{"formula": "Cr3Si", "sg": "Pm-3n, No. 223", "expt.": "volume 11.81 Å³/atom (diffraction)", "xc": "r2SCAN", "volume [Å³ per atom]": 11.2}
{"formula": "ArHgAs4O6", "sg": "P6/mmm, No. 191", "xc": "vdW-DF3-opt2", "volume [Å³ per atom]": 23.5}
{"formula": "BaFe(SO4)2", "sg": "P-1, No. 2", "xc": "r2SCAN+U", "volume [Å³ per atom]": 13.7}
{"formula": "Sr2ZnN2", "sg": "I4/mmm", "expt.": "volume 19.24 Å³/atom (diffraction)", "xc": "PBE+D4", "volume [Å³ per atom]": 19.2}
{"formula": "SrThBr6", "sg": "R-3, No. 148", "xc": "r2SCAN+rVV10", "volume [Å³ per atom]": 36.3}
{"formula": "tistarite (Ti2O3)", "expt.": "volume 10.44 Å³/atom (diffraction)", "xc": "HSE06+D3", "volume [Å³ per atom]": 10.0}
{"formula": "SrZn2Cu3", "sg": "P6/mmm, No. 191", "xc": "r2SCAN", "volume [Å³ per atom]": 16.6}
{"formula": "AgPbF7", "sg": "P-1", "xc": "HSE06", "volume [Å³ per atom]": 17.5}
{"formula": "MgAl2", "sg": "Fd-3m", "xc": "r2SCAN", "volume [Å³ per atom]": 18.4}
{"formula": "K2Te2Se", "sg": "Immm, No. 71", "xc": "r2SCAN+rVV10", "volume [Å³ per atom]": 33.5}
{"formula": "Ni4CdIn", "sg": "F-43m, No. 216", "xc": "r2SCAN", "volume [Å³ per atom]": 13.4}
{"formula": "Cs3Tl2Cl9", "sg": "P-3m1, No. 164", "expt.": "Cs3Tl2Cl9 (R-3c): volume 30.91 Å³/atom (diffraction)", "xc": "r2SCAN+rVV10", "volume [Å³ per atom]": 30.3}
{"formula": "θ-TaN", "sg": "P-6m2, No. 187", "expt.": "volume 10.78 Å³/atom (diffraction)", "xc": "MACE-MPA-0 (machine-learned potential)", "volume [Å³ per atom]": 10.9}
{"formula": "Li5CdO3", "sg": "P21/m, No. 11", "xc": "HSE06", "volume [Å³ per atom]": 9.7}
{"formula": "K2VAsO5", "sg": "Pma2, No. 28", "xc": "r2SCAN", "volume [Å³ per atom]": 17.7}
{"formula": "UTeO6", "sg": "P21/c", "xc": "HSE06+D3", "volume [Å³ per atom]": 15.7}
{"formula": "ordered BiI1.5Cl1.5", "sg": "F222, No. 22", "xc": "r2SCAN+rVV10", "volume [Å³ per atom]": 37.9}
{"formula": "Pt2Cu3", "sg": "P-3m1, No. 164", "xc": "WC", "volume [Å³ per atom]": 15.0}
{"formula": "RbTlBr2", "sg": "Fm-3m, No. 225", "xc": "r2SCAN+rVV10", "volume [Å³ per atom]": 32.2}
{"formula": "NbMo2", "sg": "I4/mmm", "xc": "r2SCAN", "volume [Å³ per atom]": 16.4}
{"formula": "CuBeGe2SiAs5", "sg": "P1, No. 1", "xc": "HSE06", "volume [Å³ per atom]": 20.7}
{"formula": "Ta2NbC3", "sg": "P-6m2", "case": "-1% uniaxial strain along [0001]", "xc": "PET-MAD-S 1.6 (machine-learned potential)", "volume [Å³ per atom]": 12.9}
{"formula": "Li9Cu2O2F7", "sg": "I4/mmm, No. 139", "xc": "r2SCAN+rVV10", "volume [Å³ per atom]": 8.7}
{"formula": "CuPt", "sg": "P4/mmm, No. 123", "xc": "PET-OMAD-S (machine-learned potential)", "volume [Å³ per atom]": 13.2}
{"formula": "Os3Ir2Cu3", "sg": "P-6m2, No. 187", "xc": "r2SCAN", "volume [Å³ per atom]": 13.4}
{"formula": "Co3Ga3Ge", "sg": "R3m", "xc": "r2SCAN", "volume [Å³ per atom]": 12.7}
{"formula": "KAg2SbS4", "sg": "I-42m, No. 121", "expt.": "volume 25.01 Å³/atom (diffraction)", "xc": "r2SCAN", "volume [Å³ per atom]": 25.4}
{"formula": "KScS2", "sg": "R-3m, No. 166", "expt.": "volume 22.76 Å³/atom (292 K, diffraction)", "xc": "r2SCAN", "volume [Å³ per atom]": 23.0}
{"formula": "CuMgAs", "sg": "P4/nmm", "expt.": "volume 16.31 Å³/atom (diffraction)", "xc": "PET-MAD-S 1.6 (machine-learned potential)", "volume [Å³ per atom]": 17.2}
{"formula": "Li3SnSb3Te7", "sg": "R3, No. 146", "xc": "r2SCAN", "volume [Å³ per atom]": 29.5}
{"formula": "stishovite (SiO2)", "case": "+2% uniaxial strain along [110]", "expt.": "unstrained SiO2 (P42/mnm): volume 7.76 Å³/atom (diffraction)", "xc": "BKS (force field)", "volume [Å³ per atom]": 7.7}
{"formula": "Ru4TiAl3", "sg": "Im-3m, No. 229", "xc": "MACE-MPA-0 (machine-learned potential)", "volume [Å³ per atom]": 13.9}